formula	symmetry	case	method	remark	result	experiment
FeB-type TiSi	-	-	LAK	-	unit cell dimension a 6.552 Å; b-axis lattice constant 3.639 Å; c-axis length 5.020 Å	a = 6.55, b = 3.64, c = 4.99 Å (published cell of synthetic TiSi, on the paper's own axes)
Y<sub>4</sub>AsTe<sub>3</sub>	Cmmm	-	r2SCAN+rVV10	-	centroid of the occupied Te 5s PDOS (E<sub>F</sub> = 0) -12.77 eV; tellurium 5p occupation number per atom 4.6; centroid of the occupied Te 5p PDOS (E<sub>F</sub> = 0) -4.42 eV	-
Cu<sub>2</sub>HgSiSe<sub>3</sub>S	Cm	Si vacancy, Δμ at the growth limit of lowest defect ΔH<sub>f</sub>	r2SCAN with HSE06 band edges	-	formation energy at the VBM for charge state +2 2.15 eV; formation energy at the VBM for charge state -2 4.54 eV	-
ZnAl<sub>2</sub>Se<sub>2</sub>S<sub>2</sub>	Pm	-	r2SCAN	-	modulus of rigidity 25.4 GPa; tensile modulus 63.9 GPa; Poisson ratio 0.26; crystallographic density D<sub>x</sub> 3.51 g/cm^3; bulk modulus 43.3 GPa; universal anisotropy factor A<sub>U</sub> 0.49	-
Hf<sub>5</sub>Mn<sub>4</sub>Fe	P4/mmm	-	r2SCAN	doubtful	ΔH<sub>f</sub> -0.04 eV atom⁻¹	-
ScNiPdSn	F-43m	-	r2SCAN	-	R(450 nm) 40 %; R(550 nm) 40 %; R(633 nm) 52 %; R(650 nm) 54 %	-
PdS<sub>2</sub>O<sub>7</sub>	P2<sub>1</sub>/c	-	r2SCAN	-	modulus of rigidity 20.5 GPa; tensile modulus 50.1 GPa; Poisson ratio 0.22; crystallographic density D<sub>x</sub> 3.55 g/cm^3; bulk modulus 29.9 GPa; universal anisotropy factor A<sub>U</sub> 0.99	-
Sc<sub>2</sub>FeCo<sub>5</sub>B<sub>2</sub>	P4/mbm	-	Meep, on r2SCAN	-	wire-grid polarisation extinction ratio for 193 nm light 17.4 dB; WGP transmittance at 193 nm 29 %	-
Cs4Se2TeS3	Cc	P1 order with 62% unlike pairs	PBEsol	-	volume per atom 35.4 Å^3/atom	-
tetragonal TaP(001)/cubic Ag<sub>2</sub>O(100) stack	-	-	r2SCAN+rVV10 with HSE06 band edges	this method failed a lab check: a barrier's change between two metals on one substrate	Schottky barrier Φ<sub>n</sub> -0.0654 eV; Schottky barrier Φ<sub>p</sub> 1.10 eV	-
YZnAl	P6<sub>3</sub>/mmc	-	r2SCAN	-	ΔH<sub>f</sub> -0.51 eV atom⁻¹	-
Hf5TiN5	C2/m	-	r2SCAN	-	crystallographic density D<sub>x</sub> 12.45 g/cm^3; signed distance to the hull of all other phases (positive above) 71 meV/atom; E<sub>coh</sub> 7.22 eV atom⁻¹; DOS at E<sub>F</sub> 0.34 per eV per atom	-
V<sub>2</sub>Ir<sub>3</sub>Pt<sub>3</sub>	Pm	-	r2SCAN	-	intraband plasma frequency 3.65 eV; v<sub>F</sub>,rms 3.26 ×10⁵ m/s; λ × ρ<sub>0</sub> 13.1 ×10⁻¹⁶ Ω m²; lowest Drude plasma frequency 3.46 eV; ω<sub>p</sub>,max 3.89 eV; resistivity scaling figure of merit ρλ for the best axis 11.9 ×10⁻¹⁶ Ω m²	-
Bi<sub>2</sub>ZnO<sub>4</sub>	C2/m	-	r2SCAN+rVV10	-	bismuth 6s occupation number per atom 1.7; DOS-weighted average of E − E<sub>VBM</sub> over occupied Bi 6s states -8.73 eV; bismuth 6p occupation number per atom 1.4; DOS-weighted average of E − E<sub>VBM</sub> over occupied Bi 6p states -3.81 eV; zinc 3d occupation number per atom 9.9; DOS-weighted average of E − E<sub>VBM</sub> over occupied Zn 3d states -5.09 eV	-
TiMnRhPb	F-43m	-	r2SCAN	-	lowest optical phonon frequency at Γ (imaginary shown as negative) 181.3 cm-1	-
Li<sub>2</sub>W<sub>2</sub>O<sub>7</sub>	P-1	-	r2SCAN	-	Froehlich coupling parameter of the electron polaron 5.87; hole Fröhlich coupling constant 7.19; mean polar LO phonon energy 74 meV	-
Fe<sub>5</sub>Ir<sub>3</sub>	Cmmm	-	r2SCAN	-	largest atom-resolved magnetic moment 3.28 μB; μ<sub>0M</sub> 2.04 T; unsigned degree of spin polarisation at E<sub>F</sub> 37 %; energy gain of the FM state over the most stable alternative spin configuration 115 meV per magnetic atom	-
Ti7CoCu8	Pmm2	-3% uniaxial strain along [001]	EAM (force field)	-	energy difference ΔE with respect to the unstrained lattice 1.188 meV/atom; axial stress under uniaxial loading (tensile positive) -0.819 GPa	-
Cs2SeBr2Cl4	I4/mmm	-	r2SCAN+rVV10	-	valence-band separation E<sub>v1</sub> − E<sub>v2</sub> 0.44 eV	-
Pd2Pt3Zn	Fddd	-	r2SCAN	-	volume-normalised absorption cross-section of a small spherical particle in water over 400–700 nm 15 μm²/μm³; volume-normalised absorption cross-section of a small spherical particle in water over 700–1350 nm 2.7 μm²/μm³	-
Bi<sub>2</sub>CuMnO<sub>6</sub>	C2	-	r2SCAN+U	-	size of the spin moment per copper atom with spin-orbit interaction included 0.61 μB; size of the spin moment per manganese atom with spin-orbit interaction included 2.70 μB; total spin magnetic moment with spin-orbit coupling 3.99 μB per formula unit	-
AgBiSnS<sub>3</sub>	P2<sub>1</sub>/m	-	r2SCAN+SOC	The undoped crystal's own electrons and holes change the coefficient by 10 μV/K or more up to 10¹⁸ per cm³ at 900 K, and the second set's often at heavier doping and lower temperature too. Those values hang on the gap, and on giving electrons and holes the same relaxation time. r2SCAN usually makes a gap too narrow. HSE06 gives these bands a gap of 1.23 eV	intrinsic carrier concentration at 600 K 1.5e+16 per cm³; intrinsic carrier concentration at 900 K 6.9e+17 per cm³	-
CuGeF<sub>6</sub>	P-1	at a temperature of 600 K	r2SCAN	-	cubic-to-harmonic force ratio in percent at classical thermal displacements 24; percentage of the inverse lifetime of heat-carrying phonons due to four-phonon collisions 20; percentage contribution of tunneling to thermal conductivity 20	-
RhSbSe	Pmn21	no spin	r2SCAN+rVV10	-	crystallographic density D<sub>x</sub> 8.18 g/cm^3; E<sub>coh</sub> 4.40 eV atom⁻¹; DOS at E<sub>F</sub> 0.06 per eV per atom	RhSbSe (pyrite-type derivative): density = 8.56 g/cm³ (298 K, ordered, X-ray density)